Computed values

Q: What does r2SCAN give for Ni2P2Tb [No. 139]?
A: The L* (CIELAB colour) is 72, the a* (CIELAB colour) is 2, the CIELAB b* is 1 and the metric chroma C*_ab is 2.

Task: estimate the r2SCAN with HSE06 band edges result for a vanadium-on-Zn substitution in Ag2In2S5Zn [No. 8] (at the chemical potential limit most favorable to the defect) (remark: further charges may be stable).
Answer: formation energy with the Fermi level at midgap 0.71 eV

Task: estimate the r2SCAN+rVV10 result for H4LiN2Rb [No. 62].
Answer: centroid of the Rb-projected phonon DOS 79 cm^-1, centroid of the Li-projected phonon DOS 406 cm^-1, centroid of the N-projected phonon DOS 400 cm^-1 and centroid of the H-projected phonon DOS 1567 cm^-1

Task: estimate the r2SCAN result for InNa3O4Rb2 [No. 58].
Answer: formation energy relative to the convex hull 0.0 meV per atom, cohesion energy 3.38 eV per atom and density ρ 3.98 g/cm³

Task: estimate the HSE06 result for an interstitial H atom neighboring a N-on-O substitution in C-type yttrium sesquioxide.
Answer: net spin magnetic moment m_s at defect charge +4 2 μ_B, net spin magnetic moment m_s at defect charge +3 1 μ_B, net spin magnetic moment m_s at defect charge 0 0 μ_B and net spin magnetic moment m_s at defect charge -2 0 μ_B

Q: What does r2SCAN give for a (10-11)-oriented Al3Dy2Fe14 surface [No. 160]?
A: The surface energy σ is 1.77 J/m^2.

Task: estimate the r2SCAN result for Co2RhZr3 [No. 65].
Answer: saturation magnetization 0.31 T and spin polarization of the density of states at the Fermi level 54 %

Q: What does r2SCAN give for TaSb2 [I4/mcm]?
A: The L* (CIELAB colour) is 77, the a* (CIELAB colour) is -2, the CIELAB b* is 2 and the metric chroma C*_ab is 2.

Q: What does v2-sregTM give for MoPtSe2Te2 [P-3m1] (on the lattice of HfPtSe2Te2) (remark: doubtful: the average over energy may be far from the value at the Fermi level itself, and can even change the other way)?
A: The electronic density of states near the Fermi level (within about 0.2 eV) is 0.451 states/eV per atom.

Task: estimate the LDA result for the (10-11) surface of Pt2AuSn4 [R-3m] (11.3 Å film) (remark: doubtful).
Answer: work function 4.54 eV

Task: estimate the r2SCAN+rVV10 result for Br3ClORbV [No. 1].
Answer: average volume per atom 26.5 Å^3/atom

Task: estimate the r2SCAN with HSE06 band edges result for Al vacancy in ZnAlAsSe [R3m].
Answer: (0/1-) charge transition level above the VBM 0.82 eV, (0/1-) charge transition level below the CBM 1.60 eV, (2-/3-) charge transition level above the VBM 1.84 eV and (2-/3-) charge transition level below the CBM 0.57 eV

Q: What does r2SCAN give for AlCu2Ti [No. 123]?
A: The average volume per atom is 13.6 Å^3/atom.
Experimentally, AlCu2Ti (Fm-3m) has a volume of 13.66 Å³/atom (diffraction).

Q: What does r2SCAN+rVV10 give for Pb2TeSe [R-3m]?
A: The ΔE_f is -0.57 eV per atom.

Q: What does r2SCAN give for Fe2PdSn [No. 156] (remark: the magnetic order is undecided)?
A: The maximum local magnetic moment is 3.08 μ_B, the saturation magnetization is 0.00 T, the absolute spin polarisation at the Fermi level is 0.00 % and the min(E_non-FM) − E_FM is -1 meV per magnetic atom.

Q: What does r2SCAN give for NiRu2Sc6 [No. 69]?
A: The ΔE_f is -0.41 eV per atom.

Task: estimate the r2SCAN result for CrMnV [No. 107].
Answer: Cr NQCC (absolute value) 1.76 MHz, highest Cr NQR frequency 0.881 MHz, main component V_zz of the EFG tensor at Mn -2.77 ×10²¹ V/m², asymmetry parameter η of the Mn EFG tensor 0.00, Mn NQCC (absolute value) 22.1 MHz and highest Mn NQR frequency 6.62 MHz

Task: estimate the r2SCAN shifted to the HSE06 gap+SOC result for BiBrCl2 [Cm].
Answer: photon energy at which the direct absorption coefficient reaches 1 μm⁻¹ 2.98 eV, calculated onset–gap separation (E_onset − E_gap) 0.10 eV, photon energy at which the direct absorption coefficient reaches 10 μm⁻¹ 3.25 eV, α at 589 nm (direct transitions only) 0.00 per μm and maximum theoretical PV efficiency for a 0.5-micrometer-thick absorber (direct absorption only) 4.6 %

Task: estimate the r2SCAN result for Cu2Ag3Zn7 [P2/m].
Answer: bare Drude plasma energy 6.96 eV, minimum unscreened plasma energy over polarizations 6.25 eV, lowest plasmon energy ħω_pl 11.19 eV, −ε_1/ε_2 at 633 nm 0.92, solar absorptance at zero transmittance 24 % and daylight transmission at 10 nm thickness 20 %

Task: estimate the HSE06 result for the (010) surface of NaNiO2 [Pmmn] (9.0 Å film).
Answer: VBM depth below vacuum 5.16 eV

Q: What does r2SCAN give for Mg2SeS [P-4m2]?
A: The r2SCAN-BTE phonon thermal conductivity at 300 K, maximised over all directions is 22.08 W/(m·K).

Task: estimate the r2SCAN result for Ge2Li3Ni4 [No. 164] (remark: the magnetic order is undecided).
Answer: maximum local magnetic moment 0.16 μ_B, saturation magnetization 0.05 T, absolute spin polarisation at the Fermi level 14 % and min(E_non-FM) − E_FM 2 meV per magnetic atom

Q: What does r2SCAN+U+rVV10 give for FrFe2Cl6 [C2]?
A: The electron effective mass is 14.00 m_0.

Task: estimate the SCAN result for scandium(III) fluoride [No. 194] (cell parameters taken from YF3).
Answer: orientationally averaged effective hole mass (harmonic average) 2.747 m_0

Task: estimate the HISS result for MnPd2In [Fm-3m].
Answer: electronic density of states near the Fermi level (within about 0.2 eV) 0.299 states/eV per atom, degree of spin polarisation around E_F -12.83 % and largest local spin magnetic moment μ_spin 4.557 μ_B
In experiments on MnPd2In (Fm-3m), the ordered moment is 4.3 μB (cubic, for Mn, 4.2 K).

Q: What does r2SCAN give for Rh4RuV [No. 65]?
A: The elastic modulus c44 is 186 GPa, the elastic modulus c55 is 222 GPa and the elastic modulus c66 is 189 GPa.

Task: estimate the r2SCAN result for Cu3InPd4 [No. 139].
Answer: imaginary part of the dielectric constant due to interband transitions at 3 eV 9.2 and imaginary part of the dielectric constant due to interband transitions at 5 eV 5.1

Task: estimate the HSE06 result for Mg3Pt2Cu [P4/mmm].
Answer: lowest Γ-point phonon frequency excluding acoustic modes (imaginary reported as negative) 74.33 cm^-1

Task: estimate the r2SCAN result for Cu4PtZn5 [No. 123].
Answer: bulk modulus B_0 145 GPa

Q: What does r2SCAN give for Cu4LaSr [No. 47]?
A: The average volume per atom is 21.3 Å^3/atom.

Q: What does r2SCAN give for CuHfScZr [No. 99]?
A: The main component V_zz of the EFG tensor at Sc is -1.40 ×10²¹ V/m², the asymmetry parameter η of the Sc EFG tensor is 0.00, the Sc NQCC (absolute value) is 7.42 MHz, the highest Sc NQR frequency is 1.59 MHz, the main component V_zz of the EFG tensor at Hf is 3.64 ×10²¹ V/m² and the asymmetry parameter η of the Hf EFG tensor is 0.00.

Task: estimate the r2SCAN+rVV10 result for K3Pu2Se6Y [No. 12].
Answer: K 3p electron count per atom (filled states) 6.0, VBM-referenced center of mass of the occupied K 3p partial DOS -13.96 eV, Y 4d electron count per atom (filled states) 1.7, Pu 6d electron count per atom (filled states) 2.0, Pu 5f electron count per atom (filled states) 5.3 and VBM-referenced center of mass of the occupied Pu 5f partial DOS -0.60 eV